First-principles data

monoclinic CuSnF5 (copper tin fluoride) (space group C2/c) by DFT-HSE06 => theoretical minimum direct energy gap 0.95 eV, theoretical fundamental gap including spin–orbit effects 0.90 eV, theoretical lowest direct bandgap including spin-orbit interaction 0.94 eV
orthorhombic LiNb2O4 (lithium niobium oxide) (space group Pnnm), (0 1 0) surface by BEEF-vdW, on RPBE's structures => BEEF-vdW hydrogen adsorption energy E_ads 0.03 eV
monoclinic intermetallic MoAl3 (space group C2/m) by DFT-r2SCAN => mean on-site interatomic force constant (IFC) for Mo 256 N/m, mean on-site interatomic force constant (IFC) for Al 148 N/m
cubic ZnBe3Te4 (zinc beryllium telluride) (space group P-43m) by DFT-r2SCAN => powder SHG coefficient 13.4 pm/V, d_max for E(2ω) ∥ E(ω) 18.3 pm/V, refractive index (RI) 2.668, Miller δ 0.058 pm/V
trigonal intermetallic Y2RuZn6 (space group P-3m1) by DFT-r2SCAN => elastic stiffness constant C11 140 GPa, elastic stiffness constant C12 64.5 GPa, elastic stiffness constant C13 77.6 GPa, elastic stiffness constant C33 139 GPa, elastic stiffness constant C44 41.8 GPa, elastic stiffness constant C14 36.2 GPa
monoclinic Rb2Pm2HfSe6 (rubidium promethium hafnium selenide) (space group C2/m) by r2SCAN+rVV10 (remark: 4f levels left out) => energy above the hull (EAH) 19 meV atom⁻¹, volumetric mass density 5.20 g/cm3, E_form (SOC) -1.872 eV atom⁻¹
tetragonal intermetallic Co3RuAl4 (space group P4/mmm) by DFT-r2SCAN => Co 3d PDOS at EF (states/eV/Co atom) 0.27, Ru 4d PDOS at EF (states/eV/Ru atom) 0.58, Al 3p PDOS at EF (states/eV/Al atom) 0.092
monoclinic Pb2As3O6Br (space group P21/m), temp. 300 K by DFT-r2SCAN => median heat-carrier MFP 2.1 nm, median vg (heat carriers) 1.4 km/s, median relaxation time of heat-carrying phonons 1.5 ps
orthorhombic intermetallic Ta3W13 (space group Amm2) by DFT-r2SCAN => magnetization M 0.00 μ_B/atom
orthorhombic Bi4O5S (space group Pbcn) by r2SCAN+rVV10 => volumetric mass density 8.77 g/cm3, decomposition energy ΔEd (compound minus competing phases) 31 meV atom⁻¹, E_coh 3.95 eV atom⁻¹
Ba3YAs3 (space group P21/c) by r2SCAN+rVV10 => cell volume per atom 36.9 A^3/atom
tetragonal SrCs2H2F2 (space group I4/mmm) by r2SCAN+rVV10 => formation energy -1.94 eV atom⁻¹
monoclinic intermetallic Ti2Pd8Zn (space group C2/m) by DFT-r2SCAN => interband imaginary permittivity ε″ at 3 eV 19, interband imaginary permittivity ε″ at 5 eV 6.3
monoclinic C6H4Ag2N2O5 (space group P21/c), carbon vacancy defect (Vac_{C}), 4e site (0.37, 0.16, 0.28), in equilibrium with the decomposition products of the host by r2SCAN+rVV10 with HSE06 band edges (remark: Its formation energy is below zero at every Fermi level, so either the crystal takes up this defect in bulk, or a competing phase that would limit it isn't listed) => formation energy (EF = Eg/2) -0.17 eV
monoclinic TaHfTeSSe2 (space group C2/m), +1.6% equibiaxial strain in (010), other strain components zero by rev-vdW-DF2 => mean density of states in a window of roughly ±0.4 eV centred on EF 0.412 states/eV per atom, E_strained − E_unstrained 2.970 meV atom⁻¹, average in-plane stress (σxx + σyy)/2 (tensile > 0) 1.244 GPa
orthorhombic La2PdSi3 (lanthanum palladium silicide) (space group Pmm2), (001) plane strained biaxially by +3% by DFT-r2SCAN => lattice parameter a 4.339 Å, b-axis length 4.483 Å, unit-cell parameter c 7.087 Å, volumetric mass density 5.644 g/cm3, mean nearest-neighbour distance 2.672 Å, shortest center-to-vertex distance in the Pd coordination polyhedron 2.388 Å
monoclinic CsBeInI4 (cesium beryllium indium iodide) (space group P21/m) by r2SCAN+rVV10 => formation energy -0.96 eV atom⁻¹
SrHgAs2O7 (space group P-1) by DFT-r2SCAN (remark: without LO-TO splitting) => maximum zone-center phonon frequency (no LO-TO splitting) 898 cm^-1
tetragonal Sr2LiAsO (space group P4/mmm) by DFT-r2SCAN => theoretical electronic band gap 0.31 eV
m-hafnia, aluminum-calcium pair (Al_{Hf}–Ca_{Hf}) by PBE0 (remark: the host may rearrange around Al_Hf–Ca_Hf(-1)) => charge-state transition level (-1/-3) referenced to the VBM 2.29 eV
orthorhombic ScTiSi2 (scandium titanium silicide) (space group Amm2) by DFT-r2SCAN (remark: metallic, and in good metals electrons carry most of the heat) => bulk/shear modulus ratio 1.51, longitudinal sound velocity 7.92 km/s, shear sound velocity 4.70 km/s, Debye velocity 5.20 km/s, characteristic Debye temperature Θ 610 K, theoretical minimum κL 1.5 W/m-K
KI (space group Fm-3m) by r2SCAN+rVV10 (remark: without LO-TO splitting) => maximum zone-center phonon frequency (no LO-TO splitting) 110 cm^-1 [expt.: KI (Fm-3m): highest zone-centre phonon = 101 cm⁻¹ (film, far-infrared transmission)]
2H-tungsten disulfide (space group P63/mmc), carbon-molybdenum pair (C_{S}–Mo_{W}) by DFT-HSE06 => binding energy Eb (positive = bound) for EF at the VBM -0.02 eV, binding energy Eb (positive = bound) for EF at midgap -0.04 eV, binding energy Eb (positive = bound) for EF at the CBM -0.07 eV, binding energy Eb (positive = bound) for neutral pair from neutral constituents -0.02 eV
trigonal intermetallic Hf2ZrRu3 (space group P-3m1) by DFT-r2SCAN => cell volume per atom 17.0 A^3/atom